DFT results

Crystal & Symmetry & Case & Functional & Remark & Result & measured \\
\hline
LiSrPd$_{2}$As$_{2}$ & P$\bar{3}$m1, No. 164 & (11$\bar{2}$2) surface & r²SCAN & - & workfunction 3.70 eV & - \\
VCrRbO3F3 & P21/m & temperature: 300 & Boltzmann equation in the hybrid HSE06 & without scattering by spins & orientationally averaged κ$_{ph}$ at room temperature from the BTE with HSE06 force constants 1.17 W m-1 K-1; lowest principal lattice thermal conductivity (LTC) at room temperature from an HSE06 phonon BTE calculation 0.87 W m-1 K-1; anisotropy factor κ$_{lat}$(max)/κ$_{lat}$(min) at room temperature from the BTE with the HSE06 hybrid functional 1.73 & - \\
boron subarsenide (B$_{6}$As) & - & - & r²SCAN & - & bulk modulus B 191 GPa & bulk modulus = 150 GPa (powder, 300 K, synchrotron X-ray diffraction in a diamond anvil cell) \\
KBa$_{2}$ReN$_{4}$ & P2$_{1}$, No. 4 & - & r²SCAN & - & bulk modulus divided by modulus of rigidity 2.84; speed of sound (longitudinal) 3.63 km s⁻¹; transverse elastic wave velocity v$_{t}$ 1.78 km s⁻¹; mean sound velocity v$_{m}$ 2.00 km s⁻¹; Debye temperature θ$_{D}$ 219 K; κ$_{min}$ 0.54 W m-1 K-1 & - \\
LaTiTa$_{3}$O$_{11}$ & C2, No. 5 & - & r²SCAN & - & elastic constant C$_{46}$ 0.5 GPa & - \\
Zr$_{2}$VCr & R$\bar{3}$m, No. 166 & - & PBEsol & - & mass density 6.866 g cm⁻³; mean nearest-neighbour distance 2.800 angstrom; unit-cell edge length a 4.585 angstrom; c lattice constant 22.75 angstrom; average Cr-site bond length (8 nearest neighbors) 2.820 angstrom & - \\
ScMg2In4 & Cmmm & - & r²SCAN & - & unscreened Drude plasma energy 4.83 eV; lowest of the three principal unscreened plasma energies 4.22 eV; lowest plasmon energy 11.74 eV; plasmonic figure of merit −ε′/ε″ at 633 nm 0.46; solar energy absorption of an opaque layer 31 %; visible light transmittance of a 10 nm film 20 % & - \\
ThCo$_{2}$GeC & Cmcm, No. 63 & - & r²SCAN & - & calculated fundamental gap including spin–orbit effects 0.00 eV & - \\
Zr$_{6}$GaC$_{4}$ & Cmcm, No. 63 & - & r²SCAN & - & density of states at the Fermi level 0.31 per eV per atom & - \\
La$_{3}$Ni$_{2}$Sn$_{4}$ & C2/m, No. 12 & - & r²SCAN & - & unscreened Drude plasma energy 2.25 eV; lowest of the three principal unscreened plasma energies 1.59 eV; lowest plasmon energy 12.77 eV; solar energy absorption of an opaque layer 52 %; visible light transmittance of a 10 nm film 31 %; width of the hyperbolic region 0.00 eV & - \\
Ba$_{4}$Te$_{3}$Se & Cmmm, No. 65 & holes & r2SCAN with spin–orbit coupling & - & largest ratio of power factor to scattering time at 600 K with a thermopower of at least 100 μV/K in magnitude 21 ×10¹⁰ W/(m K² s) & - \\
Ca5Sb2As2 & Cmce & - & HSE06 & - & calculated smallest direct gap 1.09 eV; calculated fundamental gap including spin–orbit effects 0.74 eV; calculated minimum direct band gap with spin-orbit coupling 1.07 eV & - \\
hexagonal HoPdAl & - & (20$\bar{2}$1) surface & r²SCAN & - & surface energy per unit area 1.40 J m-2 & - \\
yttrium oxytelluride & I4/mmm, No. 139 & vacancy on the oxygen sublattice, in the growth that favours it most & r2SCAN with HSE06 band edges & further charges may be stable & E$_{form}$ at the VBM (q = +2) -1.75 eV; E$_{form}$ at the VBM (q = +1) -1.23 eV; E$_{form}$ at the VBM (q = 0) 0.17 eV & - \\
a-Fe$_{72}$Nb$_{11}$Si$_{9}$B$_{8}$ & - & - & r²SCAN & a learned potential made the glass & c$_{v}$ (harmonic, 100 K) 0.228 J/g·K; c$_{v}$ (harmonic, 150 K) 0.317 J/g·K; c$_{v}$ (harmonic, 200 K) 0.367 J/g·K; c$_{v}$ (harmonic, 250 K) 0.397 J/g·K; c$_{v}$ (harmonic, 300 K) 0.415 J/g·K; c$_{v}$ (harmonic, 400 K) 0.436 J/g·K & - \\
FeCo$_{2}$B & Pnma, No. 62 & - & HSE06 & - & magnetic moment 1.54 Bohr magnetons per atom & - \\
BaMg$_{3}$TiN$_{4}$ & Cm, No. 8 & holes & HSE06 with spin–orbit coupling & - & maximum power factor divided by relaxation time at room temperature 11 ×10¹⁰ W/(m K² s); maximum power factor divided by relaxation time at 600 K 30 ×10¹⁰ W/(m K² s); maximum power factor divided by relaxation time at 900 K 39 ×10¹⁰ W/(m K² s) & - \\
SrIn$_{2}$Se$_{4}$ & Fddd, No. 70 & manganese atom occupying an indium lattice site, site 32h at 0.09 0.0 0.95 & r2SCAN+rVV10 with HSE06 band edges & - & number of unpaired spins in charge state +1 3; number of unpaired spins in charge state 0 4; number of unpaired spins in charge state -1 5 & - \\
OsSe$_{2}$Br$_{12}$ & C2/m, No. 12 & - & r2SCAN+rVV10 & - & elastic constant C$_{46}$ -3.1 GPa & - \\
HoSeF & Pnma, No. 62 & at 600 K & r²SCAN & - & lattice thermal conductivity 2.1 W m-1 K-1; lattice contribution to thermal conductivity in the isotopically pure limit 2.1 W m-1 K-1; lattice thermal conductivity including grain-boundary scattering (100 nm grains) 1.7 W m-1 K-1; lattice thermal diffusivity α$_{L}$ 1.1 mm²/s; C$_{V}$ per unit volume 1.93 MJ/(m³ K); heat-capacity-weighted anharmonic phonon linewidth as a percentage of frequency 6.9 & - \\
SiSeS & P2$_{1}$/c, No. 14 & - & r2SCAN+rVV10 & - & volume 25.0 Å3/atom & - \\
La$_{3}$Ru$_{2}$Pb$_{3}$ & C2/m, No. 12 & - & r2SCAN+SOC & - & density of states within about 0.2 eV of the Fermi energy 0.558 states/eV per atom & - \\
Ca$_{2}$Cu$_{3}$ZnSi$_{4}$ & P$\bar{4}$m2, No. 115 & - & r²SCAN & metallic, and in good metals electrons carry most of the heat & bulk modulus divided by modulus of rigidity 1.92; speed of sound (longitudinal) 5.90 km s⁻¹; transverse elastic wave velocity v$_{t}$ 3.27 km s⁻¹; mean sound velocity v$_{m}$ 3.64 km s⁻¹; Debye temperature θ$_{D}$ 428 K; κ$_{min}$ 1.1 W m-1 K-1 & - \\
PdSnGe & F$\bar{4}$3m, No. 216 & - & r²SCAN & - & reflectance at a wavelength of 450 nm 60 %; reflectance at a wavelength of 550 nm 63 %; reflectance at a wavelength of 633 nm 61 %; reflectance at a wavelength of 650 nm 61 % & - \\